Computed values

Crystal & Space group & Case & Theory & Remark & Result & measured \\
\hline
ordered Mo$_{0.5}$W$_{0.5}$Pt$_2$ & Pmmn & superlattice, 2/2 stacking & WC & doubtful: it includes the strain energy of another functional's geometry & ΔH$_f$ -0.38 eV/atom & - \\
3R-NbSe$_2$ & - & - & HSE06 & - & largest sphere-integrated Nb moment magnitude 0.61 μB & - \\
ordered Cd$_{0.2}$Zn$_{0.8}$Se & R3m & under biaxial strain of -0.75% in the (0001) plane & PET-MAD-S 1.6 (machine-learned potential) & - & lowest optical phonon frequency at Γ (imaginary shown as negative) 30.58 cm⁻¹ & - \\
K2Pb3(CO3)3F2 & P63/mmc & - & r2SCAN+SOC & - & SOC-induced valence-band spin splitting 0.00 meV; k-linear spin-splitting coefficient of the valence band 0.00 eV Å; spin-orbit-induced spin splitting in the conduction band 0.00 meV; coefficient α of the linear-in-k spin splitting in the conduction band 0.00 eV Å & - \\
EuCeN$_2$ & R-3m & - & r²SCAN & - & magnetic moment per atom 1.75 μ_B/atom & - \\
Mg3Sb2 & R-3c & - & r2SCAN shifted to the HSE06 gap+SOC & - & RI (long-wavelength limit) 3.24; optical dielectric constant 10.5; optical constant n at 589 nm 4.09; long-wavelength refractive-index anisotropy 0.010; optical anisotropy Δn (589 nm) 0.095; direct absorption onset at α = 1 μm⁻¹ 1.92 eV & - \\
La$_2$Mg$_3$Ba & P4/mmm & -3% [110] uniaxial strain & LDA & - & average volume per atom 30.8 Å^3/atom & - \\
A15 Nb3Ge & Pm-3n & - & revTPSS & - & average volume per atom 16.7 Å^3/atom & volume 17.25 Å³/atom (diffraction) \\
VCa$_2$AsO$_7$ & Cm & +1% [100] uniaxial strain & PBEsol & - & E$_{strained}$ − E$_{unstrained}$ 0.437 meV/atom; uniaxial stress (+ tensile, − compressive) 0.973 GPa & - \\
aragonite CaCO$_3$ & Pnma & - & r²SCAN & - & C 2p electron count per atom (filled states) 1.4; occupied C 2p band center relative to the valence band maximum -6.10 eV; O 2p electron count per atom (filled states) 4.9; occupied O 2p band center relative to the valence band maximum -3.18 eV & - \\
Ti$_{10}$Sb$_7$ & P-31m & - & r²SCAN & - & average Bader volume of Ti 12.4 Å3; average Bader volume of Sb 28.2 Å3 & - \\
Ac$_4$N$_3$ & R-3m & - & r2SCAN+rVV10, harmonic & - & lowest zone-center optical phonon frequency from r2SCAN (imaginary modes shown as negative) 35 cm⁻¹; ω$_{max}$(Γ) (r2SCAN, no LO-TO splitting) 335 cm⁻¹; lowest wavenumber of the cell-doubling phonons calculated with r2SCAN (negative if imaginary) 8 cm⁻¹; r2SCAN imaginary soft-mode frequency (most negative value, 0 if none) 0 cm⁻¹; r²SCAN maximum phonon frequency ω$_{max}$ 356 cm⁻¹; r²SCAN mean phonon frequency 170 cm⁻¹ & - \\
CuSbS & Pnma & - & PBEsol+D3(BJ) & - & calculated band gap E$_g$ 0.00 eV & - \\
SrSnV2O8 & C2/c & - & r2SCAN shifted to the HSE06 gap & - & RI (long-wavelength limit) 1.91; optical dielectric constant 3.65; optical constant n at 589 nm 1.96; long-wavelength refractive-index anisotropy 0.091; optical anisotropy Δn (589 nm) 0.096; Abbe coefficient 29 & - \\
W$_2$NaK$_3$O$_8$ & C2/c & - & r²SCAN & - & bulk modulus under hydrostatic loading 29.0 GPa & - \\
Sc3Zr3FeBi2 & P-62m & - & r²SCAN & - & saturation magnetic polarisation J$_s$ 0.17 T; Fermi-level spin polarization 26 % & - \\
C$_6$H$_{10}$Cl$_2$Cu$_2$N$_2$O$_2$ & C2/c & - & r2SCAN+rVV10 & - & convex hull distance ΔE$_{hull}$ 223 meV/atom; E$_{coh}$ per atom 4.34 eV/atom; density ρ 2.09 g/cm^3 & - \\
2H-SiC & P6$_3$mc & +1.6% [1-100] uniaxial strain & r²SCAN & - & mean strain normal to the load axis -0.196 % & - \\
InVO4 & Cmcm & interstitial In, in the growth that favours it most & r2SCAN with HSE06 band edges & - & formation energy (charge +3, Fermi level at VBM) -6.32 eV; formation energy (charge +2, Fermi level at VBM) -3.85 eV; formation energy (charge +1, Fermi level at VBM) -0.29 eV; formation energy (charge -1, Fermi level at VBM) 7.48 eV & - \\
MgLiNaCl$_4$ & Imma & - & r2SCAN+SOC & - & SOC-induced valence-band spin splitting 0.00 meV; k-linear spin-splitting coefficient of the valence band 0.00 eV Å; spin-orbit-induced spin splitting in the conduction band 0.00 meV; coefficient α of the linear-in-k spin splitting in the conduction band 0.00 eV Å & - \\
Lu3TaO7 & P-1 & - & r²SCAN & - & elastic modulus c$_{11}$ 321 GPa; elastic modulus c$_{12}$ 122 GPa; elastic modulus c$_{13}$ 125 GPa; elastic modulus c$_{22}$ 270 GPa; elastic modulus c$_{23}$ 99.7 GPa; elastic modulus c$_{33}$ 309 GPa & - \\
Ni$_3$Fe$_3$V$_2$ & Pmmm & - & PET-OMat-S (machine-learned potential) & - & average volume per atom 11.4 Å^3/atom & - \\
Hg$_2$AgBS$_4$ & Pmn2$_1$ & H interstitial ($\mathrm{H_{i}}$), in the growth environment that most promotes this defect & r2SCAN with HSE06 band edges & - & formation energy (charge +1, Fermi level at VBM) -0.07 eV; formation energy (charge -1, Fermi level at VBM) 2.95 eV & - \\
Ni$_7$Sc$_8$Ba$_2$Sb$_8$S$_2$ & P-4m2 & - & PBEsol & - & K$_0$ 88 GPa & - \\